{"formula": "copper gallium telluride(10-11)", "sg": "R3m, #160", "case": "top layer Te, then Ga and, on the other side, top layer Cu, then Te", "xc": "r²SCAN+rVV10", "mean surface energy [J/m²]": 0.55, "mean tensile surface stress averaged over directions [N/m]": 0.7}
{"formula": "Rb2CdO2", "sg": "P21/c", "case": "pH: 7", "xc": "a Pourbaix diagram (r²SCAN, with tabulated energies of ions and oxides)", "driving force to decompose in water at pH 7 and 1.23 V [eV per atom]": 1.03, "share of its atoms other than O and H that dissolve or leave as gas at pH 7 and 1.23 V [%]": 100, "volume of the solids with oxygen that it turns into at pH 7 and 1.23 V, over its own": 0.0}
{"formula": "CaMnB4", "sg": "Cmmm, #65", "xc": "r²SCAN", "elastic constant (C44) [GPa]": 179, "elastic constant (C55) [GPa]": 181, "elastic constant (C66) [GPa]": 205}
{"formula": "Rb2GeTeS2", "sg": "C2/m, #12", "xc": "r²SCAN+rVV10", "energy above hull [meV/atom]": 10, "cohesive energy [eV/atom]": 3.39, "density [g/cm³]": 3.63, "formation energy with spin-orbit coupling [eV/atom]": -0.995}
{"formula": "Na2ZrSe2S", "sg": "C2/m, #12", "xc": "r²SCAN", "field gradient Vzz (Zr) [×10²¹ V/m²]": 0.84, "field gradient's asymmetry (Zr)": 0.89, "quadrupole coupling size (Zr) [MHz]": 3.59, "highest NQR line (Zr) [MHz]": 0.967, "field gradient Vzz (Se) [×10²¹ V/m²]": -3.64, "field gradient's asymmetry (Se)": 0.12}
{"formula": "Fe3BO6", "sg": "Pnma, #62", "case": "calculated at 600 K", "xc": "r²SCAN+U", "median free path (heat carriers) [nm]": 18, "median speed (heat carriers) [km/s]": 4.0, "median lifetime (heat carriers) [ps]": 4.0}
{"formula": "MnSeO4·5H2O", "sg": "P-1, #2", "xc": "r²SCAN+U+rVV10", "bulk modulus [GPa]": 35}
{"formula": "PbCrTeO6", "sg": "C2", "xc": "r²SCAN", "sizes of spin moments (with spin-orbit coupling, Cr) [μB]": 1.65}